* zincblende indium monoantimonide (F-43m, cubic): DFT-PBEsol shear modulus (VRH average) 19.81 GPa, VRH Young's modulus 51.44 GPa, C11 60.27 GPa, C12 33.73 GPa, C44 25.91 GPa, highest Gamma-point phonon wavenumber of the calculated cell 171.2 cm^-1 [expt.: shear modulus = 22.1 GPa (isotropic average of measured elastic constants), Young's modulus = 61.9 GPa (zincblende, isotropic polycrystal average), C11 = 67.2 GPa (zincblende, 298 K), C12 = 37.35 GPa (zincblende, 298 K), C44 = 30.19 GPa (single crystal, 298 K)]